First-principles data

| Compound | Symmetry | System | Method | Remark | Result | observed |
|---|---|---|---|---|---|---|
| HfZnAl2 | I4/mmm | - | BEEF-vdW | - | volume 17.5 Å^3/atom | - |
| Al7PAs6 | No. 160 | neutral aluminum antisite on the arsenic site (Al_As) (site 5 of 6), periodic cell with 42 atoms | r²SCAN | doubtful: the moment doesn't fit the electron count, so bands are partly filled on this k-mesh | net spin magnetic moment per cell 1.75 μB; maximum atom-resolved spin moment 0.157 μB | - |
| AgBaTe2S4 | No. 121 | - | r2SCAN+rVV10 | - | 400–700 nm absorption cross section per volume of a sphere in water in the small-particle limit 24 μm²/μm³; 700–1350 nm absorption cross section per volume of a sphere in water in the small-particle limit 8.1 μm²/μm³ | - |
| WPa2NaO8 | No. 65 | - | r²SCAN | - | magnetic moment at the Pa site 0.10 μB; magnetic moment at the W site 0.35 μB | - |
| VPd4Zn | P4/mmm | - | r²SCAN | metallic, and in good metals electrons carry most of the heat | K/μ 2.97; longitudinal speed of sound 4.83 km s⁻¹; transverse elastic wave velocity vt 2.33 km s⁻¹; average speed of sound 2.62 km s⁻¹; Debye temperature 320 K; minimal lattice thermal conductivity (k_min) 0.89 W/(m·K) | - |
| AuRbO2 | No. 63 | free holes | HSE06 + spin-orbit coupling | - | thermopower at 600 K for a doping level of 1e+18 cm⁻³ 794 μV/K; thermopower at 600 K for a doping level of 1e+19 cm⁻³ 596 μV/K; thermopower at 600 K for a doping level of 1e+20 cm⁻³ 398 μV/K; thermopower at 600 K for a doping level of 1e+21 cm⁻³ 203 μV/K | - |
| Au3Pd3Te8 | No. 166 | - | r2SCAN+rVV10 | - | 4d-projected local density of states at the Fermi level per eV per palladium atom 0.40; 5d-projected local density of states at the Fermi level per eV per gold atom 0.24; 5s-projected local density of states at the Fermi level per eV per tellurium atom 0.034; 5p-projected local density of states at the Fermi level per eV per tellurium atom 0.71 | - |
| a-Al0.7Ta0.24Ti0.06O1.77 | - | - | r2SCAN+rVV10 | a learned potential made the glass; this method failed its lab check; its conductivities tend to be low | κAF(100 K) 0.407 W/(m·K); κAF(150 K) 0.629 W/(m·K); κAF(200 K) 0.802 W/(m·K); κAF(250 K) 0.933 W/(m·K); κAF(400 K) 1.16 W/(m·K); κAF(500 K) 1.23 W/(m·K) | - |
| Zn2SnCdTe4 | No. 12 | - | PET-OMat-S (machine-learned potential) | - | lowest q = 0 optical phonon frequency ν_opt (minus sign if imaginary) 28.70 1/cm | - |
| TiCdLi2O4 | No. 82 | - | r²SCAN | - | formation energy -2.39 eV/atom | - |
| Na3LiSr2O4 | Cm | - | PBEsol | - | electron effective mass 0.38 mₑ | - |
| Sr2SeO4F2 | No. 15 | - | r²SCAN | - | pressure coefficient of the band gap dE_g/dP 37.5 meV/GPa; calculated bandgap volume deformation potential αV -2.59 eV; calculated change in the smallest direct energy gap per unit volumetric strain -2.74 eV; incompressibility K 69.0 GPa | - |
| β-Ga1.75Al0.25O3/β-Ga2O3 interface, (−201) orientation, at the in-plane lattice constant of β-Al0.5Ga1.5O3 | - | - | a dielectric-dependent hybrid + spin-orbit coupling | this method failed a lab check: barrier for holes | Ev(first layer) - Ev(second layer) -0.019 eV | - |
| FeMnLaCaO6 | No. 7 | - | r2SCAN+U | - | Curie transition temperature 171 K; magnetic ordering temperature in the mean-field approximation 262 K; θCW 208 K; magnon bandwidth W 82 meV; spin stiffness D 60 meV Å²; A_exch 1.7 pJ/m | - |
| Ca3BAsO3 | No. 194 | - | LDA | doubtful | electron effective mass 0.27 mₑ | - |
| MgSe(100) with a NaCl(100) overlayer | - | - | r2SCAN+rVV10 with HSE06 band edges | - | Ev(film) - Ev(substrate) -3.59 eV; Ec(film) - Ec(substrate) 0.557 eV | - |
| Rh3CeB(111) surface | No. 221 | CeRh3 termination above B | r²SCAN | - | work function φ 4.01 eV | - |
| YOF(0001) with a ZnO(0001)A overlayer | - | - | r2SCAN+rVV10 with HSE06 band edges | - | Ev(film) - Ev(substrate) 0.824 eV; Ec(film) - Ec(substrate) -3.31 eV | - |
| In6AgTl3Li2Se12 | No. 8 | - | r2SCAN+rVV10 | - | bulk modulus 49 GPa | - |
| Zn11Sr | No. 141 | - | r²SCAN | - | volume 15.9 Å^3/atom | volume = 16.61 Å³/atom (298 K, diffraction) |
| Zr4HfSc3 | No. 31 | - | r²SCAN | - | density of states at the Fermi level with spin-orbit coupling 1.07 per eV per atom; binding energy per atom relative to free atoms (SOC included) 5.04 eV/atom | - |
| InBiLi4O6 | No. 13 | - | an optimally tuned hybrid (PBE-based, with a spin-orbit correction) | - | calculated direct–fundamental bandgap difference (optimally tuned hybrid functional) 0.00 eV | - |
| In2CuPSe2 | No. 119 | - | AM05 | - | calculated bandgap energy 0.00 eV | - |
| α-Mg3N2 | - | free holes | HSE06 + spin-orbit coupling | - | thermopower at room temperature for a doping level of 1e+18 cm⁻³ 782 μV/K; thermopower at room temperature for a doping level of 1e+19 cm⁻³ 584 μV/K; thermopower at room temperature for a doping level of 1e+20 cm⁻³ 385 μV/K; thermopower at room temperature for a doping level of 1e+21 cm⁻³ 184 μV/K | - |